Computed values

Within PBEsol, Pb substituting for Tl in Fr2TlRhF6 [Fm-3m] (1 in 4) is found to have a cell spin magnetic moment of 1 μ_B and a largest local magnetic moment (spin contribution) of 0.216 μ_B.

α-tellurium monoiodide [P-1] was studied in r2SCAN+rVV10, where its atomic volume equals 39.0 Å3/atom. When it is measured, the volume is 38.41 Å³/atom (diffraction).

FeNi6Cu [P4/mmm] was studied in r2SCAN, where its interband ε2 at 3 eV equals 11 and its interband ε2 at 5 eV equals 5.1.

Within optB88-vdW, the (100) surface of Fe2ZrSi2 [I4/mmm] (5.7 Å film) is found to have an average DOS within approximately ±0.2 eV of the Fermi level of 1.069 states/eV per atom, a spin polarization near the Fermi level of -30.27 % and a largest local magnetic moment (spin contribution) of 1.405 μ_B.

PbZnSn2Cl8 [P-1] was studied in r2SCAN+rVV10, where its valence-band density-of-states effective mass equals 2.9 m₀, its effective density of states at the valence band edge at 300 K equals 1.3e+20 cm^-3 and its energy offset between the first and second valence bands equals 0.18 eV.

Holes in CaCd2As2 [P-3m1] was studied in HSE06+SOC, where its highest power factor normalised by the relaxation time at 300 K equals 6.0 ×10¹⁰ W/(m K² s), its highest power factor normalised by the relaxation time at 600 K equals 19 ×10¹⁰ W/(m K² s) and its highest power factor normalised by the relaxation time at 900 K equals 37 ×10¹⁰ W/(m K² s).

Within r2SCAN, Cu2SnSeS2 [Cmc2_1] is found to have an interband ε2 at 0.5 eV of 4.4, an interband ε2 at 0.75 eV of 4.6, an interband ε2 at 1 eV of 6.5, an interband ε2 at 1.25 eV of 6.5, an interband ε2 at 1.5 eV of 6.6 and an interband ε2 at 2 eV of 8.5.

Within r2SCAN, VRe [Pm-3m] is found to have a mean Bader effective charge QB of V of 1.06 e and a mean Bader effective charge QB of Re of -1.06 e.

RbEu(SO4)2 [C2/c] was studied in r2SCAN, where its site-resolved magnetic moment (Eu) equals 6.02 μ_B.

Within r2SCAN, Ga5O7(OH) [P6_3mc] is found to have a Fröhlich polaron constant α of conduction electrons of 1.25, a polaron binding energy for electrons of 98 meV, an electron polaron mass of 0.35 m₀, an αh of 4.41, a binding energy of the hole polaron of 367 meV and a polaronic hole mass of 18 m₀.

MgNiP2O7 [P-1] (at T = 300 K) was studied in r2SCAN+U, where its cutoff frequency for 50% of the phonon heat transport in 100 nm grains equals 93 1/cm and its cutoff frequency for 90% of the phonon heat transport in 100 nm grains equals 247 1/cm.

La4Cu6MnS10 [P-1] was studied in r2SCAN, where its elastic shear modulus equals 37.5 GPa, its modulus of elasticity equals 97.2 GPa, its Poisson's ratio ν equals 0.30, its ρ_calc equals 5.36 g/cc, its incompressibility K equals 78.0 GPa and its Ranganathan–Ostoja-Starzewski anisotropy index equals 0.38.